First-principles data

DFT (r2SCAN) predicts that SrMnH$_{3}$ (space group P4/mmm) has a density of 4.20 g/cm3, an E$_{compound}$ − E$_{competing}$ phases of 139 meV per atom, an atomization energy per atom of 2.70 eV per atom and a DOS at the Fermi level of 0.43 per eV per atom. PET-OMAD-S (machine-learned potential) gives indium antimonide a mean atomic volume of 34.6 Å3/atom. Measurements on it find a volume of 33.98 Å³/atom (diffraction). DFT (r2SCAN) gives Ta$_{4}$VGeC$_{4}$ (space group P3m1) an E$_{form}$ of -0.61 eV per atom. PW91 gives diyttrium carbide (space group R$\bar{3}$m) a mean atomic volume of 23.0 Å3/atom. Measurements on it find a volume of 22.71 Å³/atom (diffraction). r2SCAN+U gives NaMnIO$_{6}$ (space group P312) (remark: the magnetic order is undecided) a maximum local magnetic moment of 2.62 μ_B, a saturation magnetization of 0.31 T and an energy by which FM order is favored over the best competing order of 0.0 meV per magnetic atom. DFT (r2SCAN) predicts that rock-salt TiC (space group Fm-3m) has an electron-phonon coupling parameter of 0.204 and an average distance an electron travels between collisions at 300 K of 23.24 nm. DD-r2SCANH with spin-orbit coupling predicts that sodium bismuth titanate (space group R3) has a DD-r2SCANH minimum direct gap minus fundamental gap of 0.07 eV. DFT-PBE predicts that CuGe$_{4}$P$_{3}$ (space group R3m) has a total magnetic moment per atom of 0.00 μ_B/atom. r2SCAN+rVV10 gives Na2La2SnSe5 (space group Cm) a mean atomic volume of 28.1 Å3/atom. r2SCAN+U+rVV10 gives AgFeOBr$_{2}$ (space group C2/c) an E$_{form}$ of -0.79 eV per atom. DFT (r2SCAN) gives CaPdGe (space group P2$_{1}$3) an E$_{form}$ of -0.74 eV per atom. HSE06@PBE gives Be$_{2}$Zn$_{4}$TeS$_{2}$Se$_{3}$ (space group Cm) a calculated bandgap of 2.35 eV. MEAM (force field) predicts that PdNi5 (space group P2/m) has a lowest zone-center optical phonon frequency (negative if imaginary) of 117.6 cm-1. DFT (LDA) gives ZnAl2Se4 (space group I-4) an effective mass of electrons of 0.19 m_0. DFT-PBE predicts that Na$_{3}$LiBr$_{4}$ (space group Cmc2$_{1}$) has a density of 3.02 g/cm3, an E$_{compound}$ − E$_{competing}$ phases of 18 meV per atom and an atomization energy per atom of 2.86 eV per atom. DFT-PBE predicts that HfZr$_{2}$NbN$_{4}$ (space group P$\bar{6}$m2) has an electronic DOS in a window of about ±0.2 eV centered on the Fermi energy of 0.359 states/eV per atom.